HSE predicts that monoclinic LiMnSiO4 (Pc, #7) has a volume per atom of 12.4 Å³ per atom. r²SCAN gives hexagonal Sc3NiPd2Ga3 (P-62m, #189) an interband imaginary permittivity ε″ at 0.5 eV of 30, an interband imaginary permittivity ε″ at 0.75 eV of 28, an interband imaginary permittivity ε″ at 1 eV of 32, an interband imaginary permittivity ε″ at 1.25 eV of 38, an interband imaginary permittivity ε″ at 1.5 eV of 22 and an interband imaginary permittivity ε″ at 2 eV of 24. r2SCAN+rVV10 gives tetragonal FrNaCdSe2 (I-4m2, #119) a Fr-site Vzz of 1.02 ×10²¹ V/m², a (Vxx − Vyy)/Vzz at the Fr site of 0.00, a Na-site Vzz of 0.007 ×10²¹ V/m², a (Vxx − Vyy)/Vzz at the Na site of 0.00, a magnitude of the Na quadrupole coupling constant of 0.018 MHz and a highest Na NQR frequency of 0.009 MHz. HSE06 + SOC gives holes in As2Se3 (P-3m1) a thermoelectric power at 900 K and a carrier density of 1e+18 cm⁻³ of 262 μV/K, a thermoelectric power at 900 K and a carrier density of 1e+19 cm⁻³ of 522 μV/K, a thermoelectric power at 900 K and a carrier density of 1e+20 cm⁻³ of 336 μV/K and a thermoelectric power at 900 K and a carrier density of 1e+21 cm⁻³ of 153 μV/K. Boltzmann equation in r2SCAN predicts that orthorhombic HfMoN2 (Pnma, #62) (remark: without scattering by electrons; metallic, and in good metals electrons carry most of the heat; the lattice part leaves out scattering by electrons, so may be too high) has a max/min LTC anisotropy at room temperature (DFT-r2SCAN + BTE) of 2.30, a lattice thermal conductivity along the least conductive direction at room temperature (BTE, r2SCAN) of 9.57 W m⁻¹ K⁻¹, an average lattice thermal conductivity at room temperature from the Boltzmann transport equation with r2SCAN of 13.82 W m⁻¹ K⁻¹ and a r2SCAN orientationally averaged lattice thermal conductivity κ_lat for 20 nm grains at room temperature of 4.82 W m⁻¹ K⁻¹. r2SCAN with HSE06 band edges gives a missing titanium atom in monoclinic Zr5Ti7O24 (Pc, #7) (position 2a, x/a = 0.35, y/b = 0.08, z/c = 0.75) a no. of unpaired e⁻ (charge +4) of 0.00, a no. of unpaired e⁻ (charge +3) of 1, a no. of unpaired e⁻ (charge +2) of 0.00, a no. of unpaired e⁻ (charge +1) of 1, a no. of unpaired e⁻ (charge 0) of 0.00 and a no. of unpaired e⁻ (charge -4) of 0.00. r²SCAN gives palladium incorporated on the platinum sublattice (11-fold site) in tetragonal Pt5SnP (P4/mmm, #123) (substituted fraction x = 1/20) a ΔE_sub of -0.27 eV. r²SCAN predicts that the (100) surface of cubic Sc16Ge7SbSe32 (P-43m, #215) has a surface formation energy of 0.37 J/m². r2SCAN and r2SCAN+rVV10 predicts that tetragonal CuGaSnSe4 (I-4, #82) has a static dielectric constant ε0 of 11.7. r2SCAN+U predicts that monoclinic CrVO4 (C2/m, #12) has a bulk modulus of 157 GPa. Experiment gives CrVO4 (orthorhombic CrVO4-type (phase III), Cmcm) a bulk modulus of 63 GPa (300 K, high-pressure powder XRD). r²SCAN gives the (121) surface of tetragonal W4Al (I4/m, #87) a work function Φ of 5.04 eV. r²SCAN predicts that tetragonal Ti3VCo2 (P4/mmm, #123) has a V-site Vzz of 3.39 ×10²¹ V/m², a (Vxx − Vyy)/Vzz at the V site of 0.00, a magnitude of the V quadrupole coupling constant of 4.26 MHz, a highest V NQR frequency of 0.914 MHz, a Co-site Vzz of -1.86 ×10²¹ V/m² and a (Vxx − Vyy)/Vzz at the Co site of 0.00. r²SCAN predicts that Ca3IrN3 (Cmcm) (at 300 K) has a lattice thermal conductivity κL of an individual 100 nm crystallite along the a axis of 3.3 W m⁻¹ K⁻¹, a grain-interior phonon thermal conductivity parallel to b at 100 nm grain size of 3.2 W m⁻¹ K⁻¹ and a lattice contribution to the thermal conductivity along c within one grain of size 100 nm of 4.6 W m⁻¹ K⁻¹. r2SCAN with HSE06 band edges predicts that hafnium incorporated on the scandium sublattice in monoclinic Sc2Se3 (C2/m, #12) (4g site at (0, 0.33, 0)) has a (1+/0) charge transition level above the VBM of 1.39 eV and a (1+/0) charge transition level below the CBM of 0.01 eV. r2SCAN + SOC predicts that positive charge carriers (holes) in cubic Ba2CaMoO6 (Fm-3m, #225) has a thermoelectric power at 900 K and a carrier density of 1e+18 cm⁻³ of 858 μV/K, a thermoelectric power at 900 K and a carrier density of 1e+19 cm⁻³ of 660 μV/K, a thermoelectric power at 900 K and a carrier density of 1e+20 cm⁻³ of 462 μV/K and a thermoelectric power at 900 K and a carrier density of 1e+21 cm⁻³ of 263 μV/K. HSE gives tetragonal KNa(OH)2 (I4/mcm, #140) a calculated min. direct gap of 5.48 eV and a calculated band gap with SOC of 5.41 eV. r²SCAN gives orthorhombic DyNiGe (Pnma, #62) a magnitude of the Ge quadrupole coupling constant of 30.9 MHz and a highest Ge NQR frequency of 5.12 MHz. r²SCAN gives S substituting for O (site 1 of 4) in MgNiP2O7 (C2) (1 in 21) a unit-cell parameter a of 6.652 Å, a unit-cell parameter b of 8.228 Å, a unit-cell edge length c of 4.531 Å, a doped-site bond distance d_avg, averaged over the 2 nearest neighbours of 2.050 Å and a change in average atomic volume of 3.707 %. RPA@r2SCAN gives Pt2Al (I4/mmm) an E_form of -0.85 eV/atom. As measured, Pt2Al (Pmma) has a formation enthalpy of -264 kJ/mol (quoted from the de Boer 1988 and Pretorius 1991 compilations). r2SCAN+U predicts that triclinic Ca2AgCuF8 (P-1, #2) has a distance between the nearest copper and fluorine atoms of 1.90 Å, a distance between the nearest silver and fluorine atoms of 2.08 Å and a distance between the nearest calcium and fluorine atoms of 2.31 Å. r²SCAN predicts that Bi in place of Si at the interface of C49-TiSi2(010) on Si(001) (1.69×10¹⁴ per cm²) (remark: the contact is strongly strained; a lone dopant may differ; an idealized interface; this method failed its lab check) has a substitutional impurity energy on the Si site in bulk C49-TiSi2, relative to the main interface site of 3.10 eV. vdW-DF2 gives the (110) surface of monoclinic Ca2Ti2SnO8 (C2/m, #12) (5.3 Å slab) (remark: doubtful: it includes the strain energy of another functional's geometry) a surface formation energy of 0.80 J/m². LDA predicts that rhombohedral NaAg2ScCl6 (R-3, #148) has an E_form of -1.57 eV/atom. Tersoff (force field) gives wurtzite ZnO (sheared by +4.5% between the [1-100] and [11-20] axes) (remark: without LO-TO splitting) a top zone-centre optical mode of 683 cm-1. When ZnO (P63mc) is measured, the highest zone-centre phonon is 552 cm⁻¹ (the silent B1 mode, at 10 K, by inelastic neutron scattering, on a single crystal).